{"formula": "BaCa2C2O6F2", "sg": "Cmcm, orthorhombic", "xc": "DFT-HSE06", "computed direct gap Eg^dir [eV]": 6.85, "computed electronic band gap Eg with SOC included [eV]": 6.77}
{"formula": "LaI3", "sg": "Cmcm", "xc": "r²SCAN+rVV10", "computed direct gap Eg^dir [eV]": 2.40, "computed electronic band gap Eg with SOC included [eV]": 1.94, "experiment": "band gap = 3.3 eV"}
{"formula": "AlAg2BS4", "sg": "I-4, tetragonal", "xc": "DFT-HSE06", "computed direct gap Eg^dir [eV]": 3.42, "computed electronic band gap Eg with SOC included [eV]": 3.23}
{"formula": "BaHfS3", "sg": "R-3c", "xc": "DFT-r2SCAN", "computed direct gap Eg^dir [eV]": 1.51, "computed electronic band gap Eg with SOC included [eV]": 1.41}
{"formula": "Ba3Bi2PuO9", "sg": "P-3m1", "xc": "DFT-r2SCAN", "computed direct gap Eg^dir [eV]": 0.23, "computed electronic band gap Eg with SOC included [eV]": 0.18}
{"formula": "GaLaSe2", "sg": "Pm, monoclinic", "xc": "DFT-HSE06", "computed direct gap Eg^dir [eV]": 1.72}
{"formula": "K4Hf2O2F10", "sg": "C2/m, monoclinic", "xc": "DFT-HSE06", "computed direct gap Eg^dir [eV]": 6.21}
{"formula": "CaGaAlO4", "sg": "Imma", "xc": "DFT-HSE06", "computed direct gap Eg^dir [eV]": 5.06}
{"formula": "NbKPSe5", "sg": "C2/m, monoclinic", "xc": "DFT-HSE06", "computed direct gap Eg^dir [eV]": 1.32, "computed electronic band gap Eg with SOC included [eV]": 1.29}
{"formula": "MgGe2Se3", "sg": "Immm, orthorhombic", "xc": "DFT-r2SCAN", "computed direct gap Eg^dir [eV]": 0.81}
{"formula": "InI", "sg": "Cmcm, orthorhombic", "xc": "PBE0", "computed direct gap Eg^dir [eV]": 2.43}
{"formula": "As2Te2Se", "sg": "R-3m, rhombohedral", "xc": "DFT-HSE06", "computed direct gap Eg^dir [eV]": 0.90}
{"formula": "C13H13ClFNO6", "sg": "P21", "xc": "DFT-HSE06", "computed direct gap Eg^dir [eV]": 3.94, "computed electronic band gap Eg with SOC included [eV]": 3.94}
{"formula": "Ni(C2H8N2)(C2O4)", "sg": "C2/m, monoclinic", "xc": "DFT-HSE06", "computed direct gap Eg^dir [eV]": 4.11}
{"formula": "AcAlO3", "sg": "Pm-3m", "xc": "DFT-HSE06", "computed direct gap Eg^dir [eV]": 5.59, "computed electronic band gap Eg with SOC included [eV]": 5.42}
{"formula": "NaTlO", "sg": "Pmmn", "xc": "DFT-HSE06", "computed direct gap Eg^dir [eV]": 1.91, "computed electronic band gap Eg with SOC included [eV]": 0.95, "computed smallest direct gap including spin–orbit coupling (SOC) [eV]": 1.85}
{"formula": "RbK2PuF6", "sg": "P21/c", "xc": "DFT-HSE06", "computed direct gap Eg^dir [eV]": 3.41}
{"formula": "Ca3TeO6", "sg": "Ia-3", "xc": "DFT-HSE06", "computed direct gap Eg^dir [eV]": 3.54, "computed electronic band gap Eg with SOC included [eV]": 3.44}
{"formula": "TiAl2I4Br4", "sg": "C2/m, monoclinic", "xc": "DFT-HSE06", "computed direct gap Eg^dir [eV]": 2.99, "computed electronic band gap Eg with SOC included [eV]": 2.93}
{"formula": "PuNa2Se2S", "sg": "C2/m, monoclinic", "xc": "DFT-HSE06", "computed direct gap Eg^dir [eV]": 1.46}
{"formula": "Sn2Ga2S5", "sg": "Pna21, orthorhombic", "case": "single point on the r2SCAN geometry", "xc": "LC-ωPBE", "computed direct gap Eg^dir [eV]": 6.67}
{"formula": "LaCaON", "sg": "Pbcm, orthorhombic", "xc": "DFT-HSE06", "computed direct gap Eg^dir [eV]": 1.97, "computed electronic band gap Eg with SOC included [eV]": 1.96}
{"formula": "orthorhombic CaSiN2", "xc": "DFT-HSE06", "computed direct gap Eg^dir [eV]": 4.76, "calculated density [g/cm^3]": 3.31, "decomposition energy ΔEd (compound minus competing phases) [meV/atom]": 15, "experiment": "optical gap = 4.16 eV (orthorhombic, approximate value, diffuse reflection spectrum)"}
{"formula": "Cs2SnSe3", "sg": "C2/m", "xc": "DFT-HSE06", "computed direct gap Eg^dir [eV]": 2.81, "calculated density [g/cm^3]": 4.08, "decomposition energy ΔEd (compound minus competing phases) [meV/atom]": -35}